DFT results

amorphous Ta₁₇.₆Ge₉.₁Zr₃.₆O₆₉.₆; r²SCAN+rVV10 (remark: a learned potential made the glass; this method failed its lab check; its conductivities tend to be low); Allen-Feldman thermal conductivity (100 K): 0.333 W/(m K); Allen-Feldman thermal conductivity (150 K): 0.437 W/(m K); Allen-Feldman thermal conductivity (200 K): 0.510 W/(m K); Allen-Feldman thermal conductivity (250 K): 0.564 W/(m K); Allen-Feldman thermal conductivity (400 K): 0.659 W/(m K); Allen-Feldman thermal conductivity (500 K): 0.691 W/(m K)
magnesium zinc oxide Mg₂ZnO₃ (P4/nmm), (100) face, 9.0 Å thick film; HSE12s; surface ionization energy: 5.62 eV
Pb₂MgSSe₂ (Imm2); hybrid DFT (HSE06); formation energy: -0.82 eV per atom
W-Fe compound W₃Fe₅ (P4/mmm), at p = 4.5 GPa; DFT-PBEsol; lowest optical phonon at the zone centre (negative if imaginary): 83.89 cm⁻¹
AgMg2GaS4 (I-42m); DFT (r2SCAN); mean longitudinal polar phonon: 46 meV
Ba3NdRu2O9 (P63/mmc), neutral O vacancy, site 6h at 0.51 0.02 0.25, O-rich; DFT (r2SCAN); unrelaxed formation energy: 4.30 eV
InSbS (C2/m), Sb vacancy, in the growth that favours it most; r²SCAN+rVV10 with HSE06 band edges; formation energy with Fermi level in mid gap: 1.45 eV
M'-type LuTaO₄ (010); the study of adsorption in HSE06 (starting from r²SCAN's structures); adsorption energy of OH by HSE06: 2.32 eV
calcium rhodium phosphide CaRh₂P₂ (I4/mmm); DFT (r2SCAN); plasma energy: 3.0 eV; root mean square Fermi speed: 0.29 ×10⁶ m/s; states of both spins at Fermi level: 0.61 per eV per atom; electron phonon coupling lambda: 0.57; transport electron phonon coupling: 0.53; phonon energy below which half of the transport coupling lies: 24 meV
V6PS (Pm-3), double counting: fixed, bands: pbesol, kelvin: 600; PBEsol+DMFT at 600 K with a fixed double counting, paramagnetic; paramagnet's gap by DMFT: 0.0 eV; mass enhancement by DMFT: 1.20; electronic heat capacity coefficient γ by DMFT, per formula unit: 11.4 mJ/(mol K²); paramagnet's largest lasting local moment along one axis by DMFT: 0.10 μB; largest instantaneous local moment along one axis by DMFT: 1.83 μB
Y-Ni-Zn compound YNi₂Zn₂ (I4/mmm); DFT (r2SCAN); colour CIELAB (L*): 81; colour CIELAB (a*): 1; colour CIELAB (b*): 5; colour CIELAB (C*): 5
FeGeO3 clinopyroxene (C2/c); r²SCAN+U; energy above hull: 8 meV/atom; density: 5.11 g/cm³
Mg-Fe-Al compound MgFe₄Al₈ (I4/mmm); DFT (r2SCAN); elastic constant (C11): 248 GPa; elastic constant (C12): 33.6 GPa; elastic constant (C13): 37.6 GPa; elastic constant (C33): 255 GPa; elastic constant (C44): 58.7 GPa; elastic constant (C66): 50.2 GPa
Ni6SiGe (P4/mmm), P4/mmm order with 67% unlike pairs; DFT (r2SCAN); density: 8.766 g/cm³; mean distance to the nearest neighbour: 2.452 Å
zirconium cobalt germanide ZrCoGe (P6̄2m); DFT (r2SCAN); formation energy: -0.67 eV per atom
mullite-type Bi₂Fe₄O₉; DFT (r2SCAN); shear modulus: 45 GPa; Young's modulus: 115 GPa
palladium copper antimonide Pd₆CuSb₂ (C2/m); DFT (r2SCAN); plasma frequency: 5.34 eV; rms Fermi velocity: 6.79 ×10⁵ m/s; resistivity times mean free path: 12.1 ×10⁻¹⁶ Ω m²; lowest plasma frequency: 4.51 eV; highest plasma frequency: 6.28 eV; resistivity times mean free path along best axis: 9.43 ×10⁻¹⁶ Ω m²
huntite-type DyAl₃(BO₃)₄; DFT (r2SCAN); bulk modulus: 207 GPa
Ca-Ir-Ga compound Ca₂IrGa₃ (P6₃/mmc); DFT (r2SCAN); interband ε2 (3 eV): 12; interband ε2 (5 eV): 6.9
cementite-type Co₃C; DFT (r2SCAN); highest phonon frequency: 607 cm-1; mean phonon frequency: 276 cm-1; Debye temperature of the mean phonon frequency: 529 K; widest phonon gap: 91 cm-1; zero point energy: 51.3 meV/atom; isochoric specific heat at 298 K: 0.448 J/(g K)
U₃Si₂C₂ (001) (I4/mmm), a half layer of U termination above Si, U and C; DFT (r2SCAN); work function: 3.06 eV
Heusler YCu₂In (Fm3̄m); LDA+U; volume: 16.8 Å³ per atom [experimental value: volume 17.98 Å³/atom (diffraction)]
CaO₄Br₂ (Ccce), at the lattice parameters of SrO₄Br₂; HSE06+D3; lowest optical phonon at the zone centre (negative if imaginary): 73.74 cm⁻¹
potassium manganese hydride K₃MnH₅ (I4/mcm), neutral vacancy on the potassium sublattice (VK) (10-fold site), pure-element reservoirs, 36-atom supercell; DFT-PBEsol (remark: not the ground state); formation energy: 2.16 eV